Simulation summary

Compound & Space group & Case & experimental value & Functional & Remark & Result \\
\hline
Hf3TiO8 & C2/m, no. 12 & biaxial ε_∥ = -0.8%, (001) plane & - & r²SCAN & - & lattice parameter a 9.450 angstrom; b 6.268 angstrom; lattice parameter c 4.833 angstrom; ρ 8.252 g/cc; average nearest-neighbor distance ⟨d_NN⟩ 2.010 angstrom; shortest bond length from O to its first coordination sphere 1.971 angstrom \\
SrThBr6 & Pmma, no. 51 & V_Sr center & - & r²SCAN+rVV10 with HSE06 band edges & - & PL band width W(300 K) for electron capture by the -1 state 0.56 eV \\
RbScS2O8 & P-3, no. 147 & neutral V_O center (4-fold site), vs. pure elements, 36 atoms/cell & - & HSE06 & doubtful: the cells may differ in a second way, such as a distortion that only some of them made, so their differences needn't come from the stated change & formation enthalpy 2.56 eV \\
Ce2HfSe5 & Pnma, no. 62 & - & - & r²SCAN & - & cerium 5d occupation number per atom 1.8; cerium 4f occupation number per atom 1.2; occupied Ce 4f band center relative to the valence band maximum -0.32 eV; hafnium 5d occupation number per atom 2.6; selenium 4p occupation number per atom 4.6; occupied Se 4p band center relative to the valence band maximum -2.97 eV \\
K2AgUCl8 & P2/m, no. 10 & - & - & HSE06 & - & calculated minimum vertical gap between the valence and conduction bands 2.00 eV \\
TiV4Cr & P21/m & - & - & r²SCAN & - & magnetic moment at the Cr site -2.28 Bohr magnetons \\
Pr2ThS5 & Pnma, no. 62 & - & - & r²SCAN & 4f levels left out & energy above the hull (EAH) 0.0 meV atom⁻¹; ρ 5.83 g/cc; formation energy E_f calculated with spin–orbit coupling (SOC) -2.359 eV atom⁻¹ \\
ScGa & Cmmm, no. 65 & - & - & r²SCAN & - & DOS at the Fermi level 0.44 per eV per atom \\
ZnPtO3 & R-3, no. 148 & absolute temperature 600 K & - & r²SCAN & - & median mean free path of heat-carrying phonons 23 nm; median group velocity of heat-carrying phonons 2.8 km s⁻¹; median phonon lifetime (heat-carrying modes) 7.2 ps \\
Rb2PbNpS4 & P2/m, no. 10 & - & - & r²SCAN+rVV10 shifted to the HSE06 gap & - & calculated absorption onset relative to the band gap 0.14 eV; photon energy at which the direct absorption coefficient reaches 10 μm⁻¹ 3.63 eV; α_direct at λ = 589 nm 2.7 per μm; theoretical maximum power conversion efficiency of a 0.5 μm thick solar cell from direct absorption 21.2 % \\
ZnOs2O6 & P42/mnm, no. 136 & - & - & r²SCAN & With all its spins parallel, the crystal lies 93 meV per spin above this order in r2SCAN, which is far less than in the model. So its spins don't follow the model, and none of these values can be relied on & T_N 729 K; magnetic transition temperature from mean-field theory (MFT) 1060 K; Curie-Weiss temperature θ_CW -1140 K; magnon energy bandwidth 285 meV; highest magnon speed 100 km s⁻¹; minimum spin-wave velocity 81 km s⁻¹ \\
YZrFe4Si4 & P4/mmm, no. 123 & - & - & r²SCAN & - & slope of ln(magnetic moment) vs. ln(volume) 0.69; bulk modulus under hydrostatic loading 142 GPa \\
C20H18N2O2S2 & P-1, no. 2 & - & - & r²SCAN+rVV10 & - & avg. Bader vol. (C) 9.8 Å3; avg. Bader vol. (H) 5.7 Å3; avg. Bader vol. (O) 18.4 Å3; avg. Bader vol. (N) 12.6 Å3; avg. Bader vol. (S) 22.6 Å3 \\
BaBi6O4(AsO4)4 & P-1, no. 2 & - & - & r²SCAN & - & energy above the hull (EAH) 0.0 meV atom⁻¹; E_coh per atom 4.29 eV atom⁻¹; ρ 7.18 g/cc; formation energy E_f calculated with spin–orbit coupling (SOC) -1.478 eV atom⁻¹ \\
AgGe2SbTe4 (0001) & R-3m, no. 166 & - & - & r²SCAN & - & electron work function 4.07 eV \\
LiCuVO4 & Imma, no. 74 & - & optical gap 2.15 eV (single crystal, along b, ellipsometry on cooling) & HSE06 & - & calculated minimum vertical gap between the valence and conduction bands 3.62 eV \\
B2 PtAl (110) & - & d_slab = 6.5 Å & - & MEAM (force field) & - & γ_surf 1.87 J/m2 \\
NbAuAl2 & P4/mmm, no. 123 & - & - & r²SCAN & - & V/N 16.1 A^3/atom \\
YRh2PdB & P4/mmm & - & - & r²SCAN & - & yttrium 4d occupation number per atom 1.9; DOS-weighted average of E − E_F over occupied Y 4d states -3.22 eV; rhodium 4d occupation number per atom 8.4; DOS-weighted average of E − E_F over occupied Rh 4d states -2.86 eV; palladium 4d occupation number per atom 9.2; DOS-weighted average of E − E_F over occupied Pd 4d states -4.05 eV \\
HfCoNiGa (110) & F-43m, no. 216 & d_slab = 4.2 Å & - & HSE06 & doubtful & density of states N(E) averaged over approximately E_F ± 0.2 eV 0.556 states/eV per atom \\
zinc-blende GaSb & - & W_Ga center, 1 out of 16 & - & HSE06 & doubtful: a missing or small moment may come from starting with too little spin, or none & net magnetic moment of the simulation cell (spin only) 1 Bohr magnetons; largest atomic spin magnetic moment 0.837 Bohr magnetons \\
trigonal La2O2S(01-11) on a X1-La2SiO5(10-1) substrate & - & - & - & r²SCAN+rVV10 with HSE06 band edges & - & E_v(La2O2S) - E_v(La2SiO5) 1.04 eV; E_c(La2O2S) - E_c(La2SiO5) -1.12 eV \\
AuIn2 deposited on AlN(10-10) & - & - & - & r²SCAN & - & interfacial energy per unit area (γ_int) 2.04 J/m2 \\
Sr3Y2Ge3O12 & Ia-3d, no. 230 & - & - & r²SCAN & - & compression modulus 113 GPa \\
marcasite-type FeSe2 & Pnnm, no. 58 & - & - & r²SCAN & - & mean polar LO phonon energy 40 meV \\
chalcopyrite MgSnP2 & - & - & - & r²SCAN & - & formation energy per atom -0.41 eV atom⁻¹ \\
Cs2PdCl6 & Fm-3m, no. 225 & - & - & r²SCAN+rVV10 & - & formation energy per atom -1.53 eV atom⁻¹ \\
Ta2W5MoN8 & P1, no. 1 & Cl_N center (site 8 of 8), 1 out of 16 & - & PBEsol & - & energy of substitution 5.06 eV \\
(Co0.25Ni0.75)2MnGa & Fm-3m, no. 225 & random solid solution & - & r²SCAN & - & mean absolute spin magnetic moment within Co atomic spheres 1.46 Bohr magnetons; mean absolute spin magnetic moment within Ni atomic spheres 0.67 Bohr magnetons; mean absolute spin magnetic moment within Mn atomic spheres 3.57 Bohr magnetons \\
MnRh5S & P4/mmm, no. 123 & - & - & r²SCAN & - & net magnetic moment μ 0.51 Bohr magnetons per atom \\
Pb7S5SeTe & Imm2, no. 44 & neutral Te_Pb center (site 7 of 7), vs. pure elements, 28 atoms/cell & - & r²SCAN & - & formation enthalpy 2.38 eV \\
RbLiGa2Cl8 & R-3 & - & - & r²SCAN+rVV10 & - & occupied Cl 3p band center relative to the valence band maximum -1.23 eV \\